Computed values

HSE06 hybrid DFT gives substitutional Sc on the Y site in non-crystalline Y₀.₄O₀.₆ (remark: this method failed its lab check; a learned potential made the glass; the carrier often lies away from the defect) a standard deviation of the (+1/0) charge transition level above the VBM across sites of 0.17 eV and a standard deviation of the (0/-1) charge transition level above the VBM across sites of 0.27 eV.

r2SCAN meta-GGA gives TmZn₂ (space group Imma) an optical dielectric constant (real part, 633 nm) of -8.0 and an ε″(633 nm) of 12.

r2SCAN meta-GGA gives DyCuGe (space group P6₃mc) an energy below which phonons contribute half of the electrical resistivity at 77 K of 14 meV.

BLYP gives substitutional Ga on the Ge site in IrGe₂ (space group Fm3̄m) (1 out of 16) an electronic DOS in a window of about ±0.4 eV centered on the Fermi energy of 0.456 states/eV per atom.

r2SCAN+rVV10 predicts that B3N3H3Br3 (space group Pnma) has an average self-force constant of B of 534 N/m, an average self-force constant of N of 731 N/m, an average self-force constant of H of 269 N/m and an average self-force constant of Br of 114 N/m.

r2SCAN+rVV10 gives Ga2Sn2Se5 (space group Pna21) an E_above_hull of 0.0 meV/atom, an E_coh of 3.55 eV atom⁻¹, a ρ_calc of 5.36 g cm⁻³ and a formation energy per atom including spin-orbit coupling of -0.599 eV atom⁻¹.

r2SCAN+rVV10 gives C₂₀H₂₀N₆O₈Zn (space group P1̄) an electron effective mass m* along a direction tilted 12° from the reciprocal axis b* of 3.6 m_0 and an effective mass of electrons at an angle of 2° to the crystallographic a axis of 11 m_0.

r2SCAN meta-GGA gives Cu₂ZrSe₃ (space group C2/m) an average net Bader charge per Cu atom of 0.33 e, an average net Bader charge per Zr atom of 1.93 e and an average net Bader charge per Se atom of -0.86 e.

PET-MAD-S 1.6+D3(BJ) (machine-learned potential) gives substitutional As on the Te site (site 3 of 7) in Cd₃Zn₄Te₇ (space group P1) (1 out of 14) a substitution energy of 1.06 eV.

r2SCAN meta-GGA predicts that the (101) surface of Mn3Co (space group I4/mmm) (ending in Mn over Mn, Mn, Mn and Co) has a work function φ of 3.94 eV.

HSE06 hybrid DFT gives CaZnF5 (space group C2/c) a clamped-ion dielectric permittivity ε(∞) of 3.32, a real part of the refractive index of 1.82, a refractive index anisotropy (Δn) of 0.336, a sub-bandgap reflectance of 0.085 and an electronic polarizability of 10.4 Å³ per formula unit.

DFT-LDA gives Nb₂Ru₂CN (space group Imm2) an electronic DOS in a window of about ±0.2 eV centered on the Fermi energy of 0.771 states/eV per atom.

HSE06+SOC gives electrons in InSbTe2 (space group R3m) a S (600 K, doping 1e+18 cm⁻³) of 7 μV/K, a S (600 K, doping 1e+19 cm⁻³) of -7 μV/K, a S (600 K, doping 1e+20 cm⁻³) of -95 μV/K and a S (600 K, doping 1e+21 cm⁻³) of -76 μV/K.

r2SCAN+DMFT at 600 K with a fixed double counting gives ScMn4Al8 (space group I4/mmm) (remark: with mostly assumed scattering) a paramagnetic PF (DMFT, 600 K) of 0.0 μW/(cm K²) and a paramagnetic-state electron thermal conductivity at 600 K from dynamical mean-field theory of 16.1 W/m-K.

r2SCAN meta-GGA gives La₆Ag₅Zn (space group Immm) an average net Bader charge per La atom of 1.30 e, an average net Bader charge per Ag atom of -1.32 e and an average net Bader charge per Zn atom of -1.17 e.

r2SCAN meta-GGA predicts that ZrSiTe (space group P4/nmm) has an a-axis plasma energy of 4.2 eV and a c-axis plasma frequency of 1.1 eV.

r2SCAN+U predicts that CeYAc₂O₆ (space group P2₁/c) has a first-neighbor distance r(Y–O) of 2.25 Å, a first-neighbor distance r(Ce–O) of 2.36 Å and a first-neighbor distance r(Ac–O) of 2.47 Å.

r2SCAN shifted to the HSE06 gap predicts that Cs₂Tl₃AgF₁₂ (space group R3̄m) has a theoretical energy difference ΔE (absorption onset minus band gap) of 0.45 eV, a direct optical absorption onset E_onset at 10 μm⁻¹ of 5.81 eV, an optical absorption coefficient for vertical transitions at a wavelength of 589 nm of 0.00 per μm and a limiting efficiency of a 0.5-micrometre-thick solar cell based on the direct absorption spectrum of 5.6 %.

r2SCAN meta-GGA predicts that Sc₂Si (space group P6̄2m) has a reflectance at 450 nm of 47 %, a reflectance at 550 nm of 49 %, a reflectance at 633 nm of 48 % and a reflectance at 650 nm of 47 %.

LAK gives Sc₂TaNbO₈ (space group P1̄) (remark: doubtful: it includes the strain energy of another functional's geometry) an energy relative to the composition-weighted average of ScTaO₄ and ScNbO₄ in their P21/c forms of 0.192 meV/atom.

r2SCAN meta-GGA gives NbCrCo (space group Amm2) a magnetization M of 0.61 μ_B/atom.

r2SCAN+rVV10 gives Ga3CrTe6 (space group P-31m) (remark: the magnetic order is undecided) a maximum local moment m_max of 3.19 Bohr magnetons, a magnetization of 0.00 T and an energetic preference for ferromagnetism over the lowest-lying alternative ordering of 0.0 meV per magnetic atom.

r2SCAN+rVV10 predicts that NaGaSeS (space group I2₁2₁2₁) has a magnitude of the Ga quadrupole coupling constant of 14.8 MHz, a highest pure quadrupole resonance frequency of gallium of 7.69 MHz, a Vzz(Se) of 19.5 ×10²¹ V/m², a Se-site field-gradient asymmetry parameter of 0.99, a Vzz(S) of -10.3 ×10²¹ V/m² and a S-site field-gradient asymmetry parameter of 0.95.

r2SCAN meta-GGA gives Ni₂IrAu (space group P4/mmm) a L* value of 87, a colour parameter a* of 2, a b* value of 5 and a chroma in the CIE L*a*b* colour space of 5.

r2SCAN shifted to the HSE06 gap predicts that SrYBO₄ (space group P2₁/m) has a long-wavelength refractive index of 1.82, a clamped-ion dielectric permittivity ε(∞) of 3.31, a n at 589 nm of 1.84, a static electronic birefringence of 0.039, an optical anisotropy Δn (589 nm) of 0.039 and a reciprocal dispersive power of 59.

DFT (PBEsol) predicts that Rb₃Au₄ (space group Cmcm) has a bulk modulus B of 28 GPa.

r2SCAN+U predicts that MnMoF₆ (space group P1̄) has a TN of 37 K, a magnetic ordering temperature in the mean-field approximation of 58 K, a Curie–Weiss θ of -23 K, a bandwidth of spin-wave excitations of 16 meV, a maximum magnon propagation speed of 2.8 km s⁻¹ and a minimum spin-wave velocity of 1.3 km s⁻¹.

r2SCAN with HSE06 band edges predicts that Li on Ca's site in CaAg2O4 (space group I41/a) (remark: further charges may be stable) has a no-phonon line energy for electron trapping by the defect in charge state 0 of 1.93 eV, a lattice reorganization energy λ (e⁻ capture, initial q = 0) of 0.20 eV, a mean phonon energy ħω for electron capture at q = 0 of 47 meV, a lower-bound estimate of the Huang–Rhys parameter S for electron trapping in charge state 0 of 4.3, a classical activation energy for non-radiative electron capture by a centre of charge 0 of 3.62 eV and a free-to-bound emission peak (radiative electron capture, initial q = 0) of 1.72 eV.

HSE06 hybrid DFT gives Cs4ZnSb2 (space group R-3m) a theoretical energy gap of 1.54 eV.

HSE06 hybrid DFT predicts that Ga₂₃Si₂As₁₂P₁₁ (space group Cm) has a theoretical energy gap of 1.47 eV.

DFT (PBEsol) predicts that Li₂SnPb₃Cl₁₀ (space group P1) has a ρ_calc of 4.083 g cm⁻³, a mean nearest-neighbour distance of 2.577 Å, a cell parameter a of 6.662 Å, a cell length b of 7.649 Å, a lattice parameter c of 10.19 Å and an average distance between Sn and its 6 nearest neighbours of 2.831 Å.

r2SCAN meta-GGA gives Na2TeO4 (space group Pbcn) a volume per atom of 13.0 Å3/atom. In the lab, Na2TeO4 (Pbcn) shows a volume of 13.22 Å³/atom (diffraction).